Simulation summary

TaW3 (P2/m, no. 10) by r2SCAN → dimensionless electron–phonon coupling (EPC) strength λ 0.17, relative contribution of the three lowest phonon branches to λ 31 %, SC transition temperature (Tc) 0.00 K, Tc^aniso 0.00 K, Sommerfeld constant γ including the electron-phonon factor (1 + λ) 3.6 mJ/(K² mol of formula units), spin-summed density of states at the Fermi energy 0.33 per eV per atom
YMgIn (P-62m) by r2SCAN → dimensionless electron–phonon coupling (EPC) strength λ 0.08, relative contribution of the three lowest phonon branches to λ 20 %, SC transition temperature (Tc) 0.00 K, Tc^aniso 0.00 K, Sommerfeld constant γ including the electron-phonon factor (1 + λ) 0.96 mJ/(K² mol of formula units), spin-summed density of states at the Fermi energy 0.13 per eV per atom
Zr2CSb (P63/mmc, no. 194) by r2SCAN → dimensionless electron–phonon coupling (EPC) strength λ 0.58, relative contribution of the three lowest phonon branches to λ 29 %, SC transition temperature (Tc) 2.5 K, Tc^aniso 2.6 K, McMillan Tc 2.9 K, Allen-Dynes superconducting critical temperature 3.0 K
SrAg2Si2 (I4/mmm) by r2SCAN → dimensionless electron–phonon coupling (EPC) strength λ 0.26, relative contribution of the three lowest phonon branches to λ 21 %, SC transition temperature (Tc) 0.00 K, Tc^aniso 0.00 K, Sommerfeld constant γ including the electron-phonon factor (1 + λ) 4.1 mJ/(K² mol of formula units), spin-summed density of states at the Fermi energy 0.28 per eV per atom
TiW3 (Fm-3m) by r2SCAN → dimensionless electron–phonon coupling (EPC) strength λ 0.37, relative contribution of the three lowest phonon branches to λ 34 %, SC transition temperature (Tc) 0.17 K, Tc^aniso 0.19 K, McMillan Tc 0.20 K, Allen-Dynes superconducting critical temperature 0.20 K
YHg3 (P63/mmc, no. 194) by PBEsol + spin-orbit coupling → dimensionless electron–phonon coupling (EPC) strength λ 0.62, relative contribution of the three lowest phonon branches to λ 25 %, SC transition temperature (Tc) 1.2 K, Tc^aniso 1.2 K, McMillan Tc 1.4 K, Allen-Dynes superconducting critical temperature 1.4 K [experiment: superconducting temperature = 1 K (give or take 0.1, from the specific heat, on single crystals)]
PtTe (R-3m, no. 166) by PBEsol + spin-orbit coupling → dimensionless electron–phonon coupling (EPC) strength λ 0.46, relative contribution of the three lowest phonon branches to λ 57 %, SC transition temperature (Tc) 0.41 K, Tc^aniso 0.43 K, McMillan Tc 0.50 K, Allen-Dynes superconducting critical temperature 0.50 K [experiment: superconducting temperature = 0.57 K (by resistivity, susceptibility and heat capacity, on single crystals)]
Zr6RuTe2 (P-62m, no. 189) by r2SCAN → dimensionless electron–phonon coupling (EPC) strength λ 0.61, relative contribution of the three lowest phonon branches to λ 40 %, SC transition temperature (Tc) 2.0 K, Tc^aniso 2.4 K, McMillan Tc 2.3 K, Allen-Dynes superconducting critical temperature 2.4 K
Y2Au3GaAl4 (P-4m2, no. 115) by r2SCAN → dimensionless electron–phonon coupling (EPC) strength λ 0.42, relative contribution of the three lowest phonon branches to λ 27 %, SC transition temperature (Tc) 0.31 K, Tc^aniso 0.33 K, McMillan Tc 0.38 K, Allen-Dynes superconducting critical temperature 0.39 K
Tm2Au2Sn (P42/mnm) by r2SCAN → dimensionless electron–phonon coupling (EPC) strength λ 0.41, relative contribution of the three lowest phonon branches to λ 19 %, Tc (superconducting, no 4f moments) 0.17 K, anisotropic-gap critical temperature with the 4f electrons treated as non-magnetic 0.39 K, McMillan estimate of Tc with the 4f electrons treated as non-magnetic 0.19 K, Tc (Allen-Dynes, no 4f moments) 0.19 K
ScRh2Al (Fm-3m, no. 225) by r2SCAN → dimensionless electron–phonon coupling (EPC) strength λ 0.05, relative contribution of the three lowest phonon branches to λ 36 %, SC transition temperature (Tc) 0.00 K, Tc^aniso 0.00 K, Sommerfeld constant γ including the electron-phonon factor (1 + λ) 1.1 mJ/(K² mol of formula units), spin-summed density of states at the Fermi energy 0.11 per eV per atom
TiNb5Ir2 (P-4m2, no. 115) by PBEsol + spin-orbit coupling → dimensionless electron–phonon coupling (EPC) strength λ 0.35, relative contribution of the three lowest phonon branches to λ 11 %, SC transition temperature (Tc) 0.10 K, Tc^aniso 0.00 K, McMillan Tc 0.11 K, Allen-Dynes superconducting critical temperature 0.11 K